DFT results

| formula | symmetry | system | method | calculated band-gap energy [eV] | lab value |
|---|---|---|---|---|---|
| rhombohedral As | - | under 1 GPa | HSE06+D3(BJ) | 0.00 | As (grey amorphous) at ambient pressure: band gap 1.2 eV (300 K) |
| Cs3RbCu2AsP | Pm | - | HSE06 | 1.55 | - |
| Pt$_{4}$MoNb$_{5}$ | P4/mmm | - | WC | 0.00 | - |
| SnPdRh | Pnma | - | r2SCAN | 0.00 | - |
| BaCdO$_{4}$ | P2$_{1}$/c | - | r2SCANh | 2.95 | - |
| Na2GaAlO4 | I-4 | - | HSE06 | 5.28 | - |
| MoV$_{2}$O$_{8}$ | Cmm2 | - | GW (G0W0 from r2SCAN) | 2.19 | - |
| SnSe$_{2}$ | C2/c | - | HSE06 | 0.90 | SnSe2 (P-3m1): band gap 1.2 eV (300 K, optical absorption) |